* Y2Be2SiO7 in P-421m: DFT (r2SCAN) specific heat at constant volume at 298 K 0.577 J g⁻¹ K⁻¹
* ThSi2-type yttrium disilicide in No. 141: DFT (r2SCAN) yttrium electric field gradient (Vzz) 2.55 ×10²¹ V/m², Y-site field-gradient asymmetry parameter 0.00, silicon electric field gradient (Vzz) -2.28 ×10²¹ V/m², Si-site field-gradient asymmetry parameter 0.29
* Sn3SrTe4 in No. 65: r2SCAN+rVV10 average Bader volume per Sr atom 20.2 Å³, average Bader volume per Sn atom 26.3 Å³, average Bader volume per Te atom 41.9 Å³
* HgAg2SiS4 in No. 31, conduction-band electrons: r2SCAN + spin-orbit coupling S at carrier concentration 1e+18 cm⁻³ and T = 600 K -388 uV/K, S at carrier concentration 1e+19 cm⁻³ and T = 600 K -201 uV/K, S at carrier concentration 1e+20 cm⁻³ and T = 600 K -70 uV/K
* double perovskite WMnCa2O6: r2SCAN+U formation enthalpy -2.79 eV atom⁻¹
* Zn2MgO3 in No. 44: hybrid DFT (HSE06) calculated smallest direct gap 3.21 eV; vs experiment: Zn2MgO3 (alloy, P63mc): band gap 3.99 eV (film, optical transmission)
* barium diuranate in No. 141, p-type transport: r2SCAN + spin-orbit coupling (remark: The holes are so heavy that they may hop rather than move in bands, which the calculation assumes) S at carrier concentration 1e+18 cm⁻³ and T = 600 K 828 uV/K, S at carrier concentration 1e+19 cm⁻³ and T = 600 K 630 uV/K, S at carrier concentration 1e+20 cm⁻³ and T = 600 K 431 uV/K, S at carrier concentration 1e+21 cm⁻³ and T = 600 K 232 uV/K
* RhMnP2 in No. 26: DFT (r2SCAN) C44 108 GPa, C55 105 GPa, C66 83.7 GPa
* AlGaPAs in No. 25, -3% biaxial (001) strain at constant perpendicular cell length: DFT-LDA ΔE vs. the undeformed cell 23.10 meV atom⁻¹, mean in-plane stress σ∥ (positive = tensile) -6.179 GPa
* Mg2IrIn in I-4m2: DFT (r2SCAN) volume-normalised absorption cross-section of a small spherical particle in water over 400–700 nm 12 μm²/μm³, volume-normalised absorption cross-section of a small spherical particle in water over 700–1350 nm 7.9 μm²/μm³
* ScY3S6 in No. 11, calculated at 300 K: DFT (r2SCAN) upper cut-off frequency enclosing 50% of the integrated spectral thermal conductivity κ(ω) 53 cm-1, upper cut-off frequency enclosing 90% of the integrated spectral thermal conductivity κ(ω) 139 cm-1
* Sc4SbP2 in No. 63, Mössbauer signal from 121Sb nuclei: DFT (r2SCAN) δ(Sb) relative to InSb 1.48 mm/s, Sb Mössbauer quadrupole coupling constant e²qQ 4.49 mm/s, antimony electric field gradient (Vzz) -10.2 ×10²¹ V/m², Sb-site field-gradient asymmetry parameter 0.61